formula & space group & system & observed & theory & remark & result \\
\hline
Fm$\bar{3}$m NbC(100) deposited on Pnma GdScO$_3$(001) & - & - & - & r2SCAN+rVV10 with HSE06 band edges & this method failed a lab check: a barrier's change between two metals on one substrate; 4f levels left out & electron barrier 2.73 eV; hole barrier 3.55 eV \\
strontium metatantalate (SrTa$_2$O$_6$) & #62 & - & - & r²SCAN & - & highest mode slope 3.8 cm-1/GPa; highest mode Gruneisen parameter 0.57; least Gruneisen parameter of modes from 50 cm-1 -0.22; bulk modulus 137 GPa \\
Fe$_3$RhPt$_{12}$ & #123 & - & - & r²SCAN & - & formation energy -0.2 eV/atom \\
hafnium(IV) sulfate (Hf(SO$_4$)$_2$) & #62 & hole transport & - & r2SCAN + SOC & The holes are so heavy that they may hop rather than move in bands, which the calculation assumes & Seebeck coefficient at 900 K (doping 1e+18 per cm³) 870 μV/K; Seebeck coefficient at 900 K (doping 1e+19 per cm³) 672 μV/K; Seebeck coefficient at 900 K (doping 1e+20 per cm³) 473 μV/K; Seebeck coefficient at 900 K (doping 1e+21 per cm³) 275 μV/K \\
tetragonal PTO & - & +1.5% shear strain between [110] and [001] & - & GGA-PBEsol & doubtful: it relaxed to a cell whose proportions differ from the given one's by over 8% & calculated smallest direct gap 2.376 eV \\
VPd$_2$ in contact with 3C-SiC(110) & - & - & - & r2SCAN with HSE06 band edges & this method failed its lab check & electron barrier 0.58 eV; hole barrier 1.64 eV \\
CaAg$_2$Au$_4$Al & #166 & - & - & r²SCAN & - & bulk modulus 98 GPa \\
Ba2Pd6ZnIn & R-3 & - & - & r²SCAN & - & mean Bader basin volume (Ba) 27.4 Å³; mean Bader basin volume (Pd) 21.7 Å³; mean Bader basin volume (Zn) 14.6 Å³; mean Bader basin volume (In) 22.1 Å³ \\
SrCr$_2$SnO$_6$ & #146 & - & - & r2SCAN+U & - & bulk modulus 170 GPa \\
monoclinic WCdSr$_{2}$O$_{6}$ & - & - & - & r²SCAN & - & vibrational free energy (50 K) 56 meV/atom; vibrational free energy (100 K) 53 meV/atom; vibrational free energy (200 K) 41 meV/atom; vibrational free energy (298 K) 20 meV/atom; vibrational free energy (600 K) -83 meV/atom; vibrational free energy (1000 K) -275 meV/atom \\
HfV$_3$O$_9$ & #40 & - & - & HSE06 & the magnetic order is undecided & largest atomic moment 0.66 μB; magnetisation 0.05 T; lead of parallel spins over the best other order 0.0 meV per magnetic atom \\
Pd$_6$Ge$_2$P & #189 & - & - & r²SCAN & - & shear modulus 47.0 GPa; Young's modulus 129 GPa; Poisson ratio 0.38; density 10.2 g/cm³; hydrostatic bulk modulus 172 GPa; universal anisotropy index 1.4 \\
Ta$_6$CoGa$_2$ & #189 & - & - & r²SCAN & - & electrons per atom (filled shells, Ga 4p) 2.5; band centre from the Fermi level (filled shells, Ga 4p) -3.05 eV \\
Ra2HfS4 & I4/mmm & - & - & r2SCAN+rVV10 & - & electron density of states mass 0.95 m_e; effective density of conduction states at 300 K 2.3e+19 per cm³; distance to the next conduction band 0.94 eV; hole mass 1.4 m_e; hole density of states mass 5.5 m_e; effective density of valence states at 300 K 3.2e+20 per cm³ \\
Ba$_2$Cu$_3$O$_5$ & #65 & - & - & r²SCAN & - & volume 15 Å³/atom \\
lanthanum fluorosulfide (LaSF) & #129 & - & - & r²SCAN & - & formation energy -3.5 eV/atom \\
Rb$_3$UPu$_2$Se$_6$ & #12 & - & - & r2SCAN+rVV10 & - & magnetisation 0.40 T \\
BN & F-43m & B vacancy & - & r2SCAN with HSE06 band edges & further charges may be stable & transition level above valence band (-2/-3) 4.25 eV; transition level below conduction band (-2/-3) 1.55 eV \\
Fm$\bar{3}$m HfO$_2$(111) covered by Pnnm RuAs$_2$(010) & - & - & - & r2SCAN+rVV10 & - & work of separation 0.801 J/m²; shortest distance across 2.23 Å; interface dipole -0.150 eV \\
Ag$_4$SiGeS$_6$ & #1 & - & - & PET-OMat-S (machine-learned potential) & - & lowest optical phonon at the zone centre (negative if imaginary) 22.88 cm⁻¹ \\
Mg$_6$GeO$_8$ & #225 & - & - & HSE06 & - & mean electron effective mass 0.36 m_e \\
SrIn2 & P63/mmc & - & - & r²SCAN & - & nearest neighbours (In–In) 3.01 Å; nearest neighbours (Sr–In) 3.34 Å \\
Ta3In & Pm-3n & at 6 GPa & - & r2SCAN+SOC & - & volume 18 Å³/atom \\
KScO$_2$ & #166 & at 600 K & - & r²SCAN & - & lattice thermal conductivity within one 100 nm grain (a) 4.6 W/(m K); lattice thermal conductivity within one 100 nm grain (b) 4.6 W/(m K); lattice thermal conductivity within one 100 nm grain (c) 2.6 W/(m K) \\
TiFe$_3$Al$_2$ & #123 & - & - & MS2 & - & formation energy -0.4 eV/atom \\
Al2O3 & P2/c & - & Al2O3 (R-3c): volume = 8.48 Å³/atom (diffraction) & r²SCAN & - & volume 9 Å³/atom \\
Ba2LaSbO6 & R-3 & -0.5% biaxial strain in the (0001) plane & - & GGA-PBEsol & - & calculated band gap 4.1 eV \\
TiZrSnS6 & Cm & - & - & LDA & doubtful: it includes the strain energy of another functional's geometry & energy of mixing from TiSn2S6 and TiZr2S6 in the C2/m structure 11.72 meV/atom \\
CaTiO3 & R-3 & - & CaTiO3 (Pnma): shear modulus = 106 GPa (ultrasonic interferometry) & r2SCAN+U & - & shear modulus 67 GPa; Young's modulus 174 GPa \\
Hf2PtP & P21/m & - & - & r²SCAN & - & interband ε2 (3 eV) 12; interband ε2 (5 eV) 12 \\
P63/mmc BaNiO3(11-20) on Pn-3m SiC2N4(100) & - & - & - & r2SCAN+rVV10 with HSE06 band edges & - & valence offset (film less substrate) 0.22 eV; conduction offset (film less substrate) -2.14 eV \\
Magnéli phase Ti$_5$O$_9$ & - & - & - & r2SCAN+U & - & mean Bader charge (Ti) 2.27 e; mean Bader charge (O) -1.26 e \\